First-principles data

Task: estimate the r²SCAN result for orthorhombic Hf₃Ru₄Sn [Pmmm, orthorhombic].
Answer: unscreened Drude plasma energy 1.59 eV, smallest principal Drude plasma energy ħω_p 1.27 eV, lowest volume plasmon energy E_p 16.27 eV, fraction of incident sunlight absorbed by an opaque specimen 49 %, T_vis of a 10 nm film 22 % and hyperbolic window width 0.00 eV

Task: estimate the r2SCAN+U result for C2/c FeSiO₃ clinopyroxene.
Answer: cell volume per atom 11 Å³/atom
Measurements on FeSiO3 (Pbca) find a volume of 10.94 Å³/atom (297 K, diffraction).

Q: What does r2SCAN+rVV10 with HSE06 band edges give for Rb on Pd's site in Rb2Pd3Se4 [Fddd] (site 8a at 0.12 0.12 0.12)?
A: The no. of unpaired electrons for defect charge 0 is 1 and the no. of unpaired electrons for defect charge -1 is 0.00.

Q: What does r2SCAN+rVV10 give for rhombohedral CaHf₄Se₈ [R3̄m, rhombohedral]?
A: The PDOS(E_F) of calcium 3d orbitals per eV per atom of Ca is 0.15, the PDOS(E_F) of hafnium 5d orbitals per eV per atom of Hf is 0.74 and the PDOS(E_F) of selenium 4p orbitals per eV per atom of Se is 0.085.

Task: estimate the PBEsol result for tetragonal ZnGdPtGe₂ [I4̄m2, tetragonal] (remark: without LO-TO splitting).
Answer: maximum zone-center phonon frequency (no LO-TO splitting) 278 cm-1

Task: estimate the r2SCAN+rVV10 result for monoclinic YTaS₄ [C2/c, monoclinic].
Answer: bulk modulus 27 GPa

Q: What does r2SCAN+rVV10 give for the (001) surface plane of orthorhombic Ba₃Al₂P₄ [Pnma, orthorhombic] (top layer P, then 2 Al, from the bulk band edges)?
A: The surface ionisation energy is 5.0 eV.

Task: estimate the r²SCAN result for orthorhombic YCoAl₂ [Cmcm, orthorhombic].
Answer: average QTAIM atomic volume of Y 16.0 Å³, average QTAIM atomic volume of Co 27.7 Å³ and average QTAIM atomic volume of Al 13.4 Å³

Q: What does HSE06+SOC give for holes in the valence band of hexagonal La₃MgAlS₇ [P6₃, hexagonal]?
A: The Seebeck coefficient (1e+18 cm⁻³ doping, 600 K) is 641 uV/K, the Seebeck coefficient (1e+19 cm⁻³ doping, 600 K) is 444 uV/K, the Seebeck coefficient (1e+20 cm⁻³ doping, 600 K) is 254 uV/K and the Seebeck coefficient (1e+21 cm⁻³ doping, 600 K) is 98 uV/K.

Q: What does r²SCAN give for Fe3GaN [R-3m]?
A: The density ρ is 7.49 g/cc, the formation energy with respect to competing phases is 175 meV atom⁻¹, the cohesive energy (E_coh) is 4.41 eV per atom and the density of states at the Fermi energy is 0.19 per eV per atom.

Task: estimate the PBEsol result for orthorhombic SrMgSn [Pnma, orthorhombic].
Answer: bulk modulus 40 GPa

Task: estimate the HSE06 result for trigonal MnSiF₆·6H₂O [P3̄, trigonal].
Answer: calculated direct band gap 5.26 eV

Task: estimate the r2SCAN+U result for Na-ordered P2-NaCo2O4 [Pmmn].
Answer: modulus of elasticity in shear 51 GPa and E-modulus 131 GPa

Q: What does r²SCAN give for orthorhombic Ce₂Zn₅Sn [Cmcm, orthorhombic]?
A: The cerium 5d occupation number per atom is 2.7, the Ce 5d-band center vs. E_F (occupied states) is -2.08 eV, the cerium 4f occupation number per atom is 1.2, the Ce 4f-band center vs. E_F (occupied states) is -0.32 eV, the zinc 3d occupation number per atom is 9.9 and the Zn 3d-band center vs. E_F (occupied states) is -7.35 eV.

Q: What does r²SCAN give for orthorhombic Sc₂NbCrC₃ [Cmcm, orthorhombic]?
A: The bulk modulus is 187 GPa.

Q: What does r2SCAN+SOC give for monoclinic LiYW₂O₈ [P2/c, monoclinic]?
A: The SOC-corrected r2SCAN band gap is 4.03 eV.